Formula & Space group & System & experiment & Functional & Result \\
\hline
As1 Nb3 O24 P6 & R3 & - & - & r²SCAN & vibrational entropy (50 K) 54 J/(mol K); vibrational entropy (100 K) 160 J/(mol K); vibrational entropy (200 K) 384 J/(mol K); vibrational entropy (298 K) 581 J/(mol K); vibrational entropy (600 K) 1034 J/(mol K); vibrational entropy (1000 K) 1428 J/(mol K) \\
Ag1 Ba1 Bi1 Sr1 & F4̄3m & - & - & PET-OMAD-S (machine-learned potential) & lowest optical phonon at the zone centre (negative if imaginary) 50.44 cm⁻¹; mean linear thermal expansion coefficient at 300 K 18.99 10⁻⁶/K; mean Grüneisen parameter at 300 K 1.465; heat capacity at constant pressure at 300 K 101.24 J/(mol K); entropy at 298.15 K 219.12 J/(mol K) \\
Mo3 Se8 Sn1 & R3̄ & - & - & PBEsol+DMFT & electronic heat capacity coefficient γ 98.93 mJ/(mol K²) \\
La1 S3 Sc1 & Pnma & element: La & - & r2SCAN, harmonic & ratio of the lowest phonon gap's upper edge to its lower (1 if there is no gap) by r2SCAN 1.05; zero-point energy by r2SCAN 36.5 meV per atom; vibrational entropy at 298 K by r2SCAN 152.5 J/(mol K); mean frequency of La's vibrations by r2SCAN 100 cm⁻¹; mean force constant of La by r2SCAN 106 N/m; root-mean-square displacement of La along one axis at 0 K by r2SCAN 0.0389 Å \\
A15 Nb₃Au & - & - & - & PET-OMAD-S (machine-learned potential) & mean linear thermal expansion coefficient at 300 K 9.226 10⁻⁶/K; mean Grüneisen parameter at 300 K 2.132; heat capacity at constant pressure at 300 K 98.24 J/(mol K); entropy at 298.15 K 155.20 J/(mol K) \\
B2 Ru3 Y1 & P6/mmm & element: Y & - & a learned potential, harmonic, on a structure that the potential relaxed and DFT didn't & ratio of the lowest phonon gap's upper edge to its lower (1 if there is no gap) by a learned potential 1.08; zero-point energy by a learned potential 50.2 meV per atom; vibrational entropy at 298 K by a learned potential 157.2 J/(mol K); mean frequency of Y's vibrations by a learned potential 128 cm⁻¹; root-mean-square displacement of Y along one axis at 298 K by a learned potential 0.103 Å \\
MnNi3Ge2 & P63/mmc & - & - & r²SCAN & energy above hull 29 meV/atom; cohesive energy 4.43 eV/atom; states at Fermi level 0.56 per eV per atom; unenhanced Sommerfeld coefficient 7.98 mJ/(mol K²); density 8.41 g/cm³ \\
Ca1 Fe1 La1 O6 Ti1 & Pc & - & - & r2SCAN+U & vibrational entropy (50 K) 11 J/(mol K); vibrational entropy (100 K) 46 J/(mol K); vibrational entropy (200 K) 130 J/(mol K); vibrational entropy (298 K) 202 J/(mol K); vibrational entropy (600 K) 356 J/(mol K); vibrational entropy (1000 K) 478 J/(mol K) \\
CoTeI & Pmmn & +0.8% uniaxial strain along [100] & - & PBEsol+DMFT & electronic heat capacity coefficient γ 3.723 mJ/(mol K²) \\
Be2 Co7 Tb3 & R3̄m & - & - & PBEsol, harmonic & ratio of the lowest phonon gap's upper edge to its lower (1 if there is no gap) by PBEsol 1.43; zero-point energy by PBEsol 38.6 meV per atom; vibrational entropy at 298 K by PBEsol 364 J/(mol K); harmonic heat capacity per volume at 298 K by PBEsol 2.84 MJ/(m³·K) \\
fluorite-type strontium fluoride (SrF2) & - & - & linear thermal expansion coefficient = 17.6 10⁻⁶/K, Grüneisen parameter = 1.637 (fluorite, 295 K), heat capacity = 69.9 J/(mol K) (295 K), standard entropy = 82.11 J/(mol K) (298.15 K, evaluated compilation) & PBEsol & mean linear thermal expansion coefficient at 300 K 17.67 10⁻⁶/K; mean Grüneisen parameter at 300 K 1.664; heat capacity at constant pressure at 300 K 69.75 J/(mol K); entropy at 298.15 K 81.87 J/(mol K) \\
Ga1 Mn4 Ta3 & P4/mmm & - & - & r²SCAN & energy above hull 64 meV/atom; cohesive energy 5.06 eV/atom; states at Fermi level 0.32 per eV per atom; unenhanced Sommerfeld coefficient 6.00 mJ/(mol K²); density 11.87 g/cm³; formation energy with spin-orbit coupling -0.118 eV/atom \\
Co1 Fe3 Y2 & R3̄m & - & - & r²SCAN & energy above hull 41 meV/atom; cohesive energy 4.54 eV/atom; states at Fermi level 0.29 per eV per atom; unenhanced Sommerfeld coefficient 4.08 mJ/(mol K²); density 6.81 g/cm³ \\
Mg2 O4 Zr1 & C2/m & - & - & r²SCAN & vibrational entropy (50 K) 4.2 J/(mol K); vibrational entropy (100 K) 21.7 J/(mol K); vibrational entropy (200 K) 69.3 J/(mol K); vibrational entropy (298 K) 115.5 J/(mol K); vibrational entropy (600 K) 218.4 J/(mol K); vibrational entropy (1000 K) 303.1 J/(mol K) \\
Au1 Cu6 Zn5 & Immm & - & - & r²SCAN & energy above hull 13 meV/atom; cohesive energy 2.95 eV/atom; states at Fermi level 0.26 per eV per atom; unenhanced Sommerfeld coefficient 7.2 mJ/(mol K²); density 9.78 g/cm³; formation energy with spin-orbit coupling -0.110 eV/atom \\
Nb2 Ni1 S6 & C2/m & - & - & r2SCAN+rVV10 & energy above hull 14 meV/atom; cohesive energy 5.07 eV/atom; states at Fermi level 0.17 per eV per atom; unenhanced Sommerfeld coefficient 3.60 mJ/(mol K²); density 4.25 g/cm³ \\